Simulation summary

formula  space group  system  theory  remark  result  experiment
Ni2(m-dobdc) (C₈H₂Ni₂O₆)  -  -  r2SCAN+rVV10  -  net magnetic moment 0.00 μB/atom  -
Au₃LaF₁₂(101̄1) surface  R3̄c  terminated by F over F and F  r2SCAN  -  surface energy 0.35 J/m2  -
Sn₄Pd₃Ba₂Ge  P4̄m2  tin-119 Mössbauer spectra  r2SCAN  -  mean isomer shift against CaSnO3 or SnO2 2.03 mm/s  -
MnTl₂NaCl₆  I4/m  -  r2SCAN+U+rVV10 shifted to the HSE06 gap  -  calculated onset above band gap 0.10 eV; onset of direct absorption at 10 per μm 2.84 eV; direct absorption at 589 nm 2.6 per μm; efficiency of an ideal solar cell 0.5 μm thick by direct absorption 25.0 %  -
trirutile-type magnesium tantalate  -  biaxial ε_∥ = -1.5%, (001) plane  r2SCAN  -  lowest optical phonon at the zone centre (negative if imaginary) 31.07 cm⁻¹; mean electronic relative permittivity 4.703; long-wavelength refractive index (mean over directions) 2.169; birefringence (extraordinary less ordinary index) 0.107  unstrained MgTa2O6 (P42/mnm): refractive index = 2.07 (in the basal plane, direct focusing in a polarizing microscope)
(UO2)2(C2O4)(OH)2·2H2O  P-1  -  r2SCAN+rVV10  -  field gradient Vzz (U) 109 ×10²¹ V/m²; field gradient's asymmetry (U) 0.05; field gradient Vzz (C) 4.78 ×10²¹ V/m²; field gradient's asymmetry (C) 0.15  -
chromium nitride (CrN)  P6₃/mmc  -  r2SCAN  -  volume 8.8 Å³/atom  CrN (Fm-3m): volume = 8.92 Å³/atom (diffraction)
Mg₃SnC₄O₁₂  R32  hole transport  r2SCAN with spin–orbit coupling  The holes are so heavy that they may hop rather than move in bands, which the calculation assumes  Seebeck coefficient at 300 K (doping 1e+18 per cm³) 754 μV/K; Seebeck coefficient at 300 K (doping 1e+19 per cm³) 555 μV/K; Seebeck coefficient at 300 K (doping 1e+20 per cm³) 358 μV/K; Seebeck coefficient at 300 K (doping 1e+21 per cm³) 164 μV/K  -
AuCuRbBr₆  P1  -  r2SCAN+rVV10  -  sizes of spin moments (with spin-orbit coupling, Cu) 0.48 μB; net spin moment (with spin-orbit coupling) 0.99 μB per formula unit  -
N₂S₃O₂  C2/c  6 GPa  RS-DDH  -  calculated smallest direct gap 2.090 eV  -
CoCaBaO₄  P2₁/m  -  r2SCAN+U  -  Curie Weiss temperature -32 K  -
VCu₂RbS₄  Ama2  Si(V)  r2SCAN with HSE06 band edges  further charges may be stable  unpaired electrons (charge 0) 1; unpaired electrons (charge -1) 0.00  -
monolayer MoTe2 on Ag(111)  -  -  r2SCAN+rVV10  -  unrelaxed work of separation 0.785 J/m²; spacing 2.814 Å; work function of the contact 4.304 eV  -
La6InPb2  P-62m  -  PBEsol  -  density of states within about 0.4 eV of the Fermi level 1.303 states/eV per atom  -
ZnAl2Se2S2  Pm  -  r2SCAN  -  distance to the next valence band 0.68 eV  -
VNaCsTe₃  Cmcm  -  r2SCAN+rVV10  -  largest spin moment within a sphere 1.38 μB  -
InCu₂La  Pmma  -  r2SCAN  -  formation energy -0.33 eV/atom  -
TiNpCsTe₅  Pmma  -  r2SCAN+rVV10  -  calculated band gap 0.00 eV  -
Ni(001) on Ga2O3(01−12) (corundum structure)  -  -  r2SCAN+rVV10  this method failed a lab check: a work of adhesion's change between two substrates  work of separation 1.99 J/m²; work of adhesion (at most twice the metal's surface energy) 1.99 J/m²; contact angle 109 degrees  -
Bi₂Sb₂Te₃  R3̄m  -  HSE06  -  calculated band gap 0.00 eV  -
(Sc₀.₃₅In₀.₆₅)₂Ge₂O₇  C2/m  random substitutional alloy  HSE06  The cell didn't keep the structure that is given, since the atoms of one kind of site moved 0.09 Å together, so its values are those of a distorted form  calculated band gap 4.46 eV  -
orthorhombic palladium monosilicide  -  -  r2SCAN  -  nearest neighbours (Pd–Si) 2.44 Å  -
TiCu₄S₄  I4̄2m  -  r2SCAN with spin–orbit coupling  -  undoped conductivity over relaxation time (a, 900 K) 0.00091 ×10¹⁸ per Ω m s; undoped conductivity over relaxation time (c, 900 K) 0.0012 ×10¹⁸ per Ω m s  -
Ga₆Pd₇Hf₄  Im3̄m  -  r2SCAN  -  electrons per atom (filled shells, Hf 5d) 2.9; band centre from the Fermi level (filled shells, Hf 5d) -2.74 eV; electrons per atom (filled shells, Pd 4d) 9.1; band centre from the Fermi level (filled shells, Pd 4d) -4.02 eV; electrons per atom (filled shells, Ga 4s) 1.1; band centre from the Fermi level (filled shells, Ga 4s) -7.07 eV  -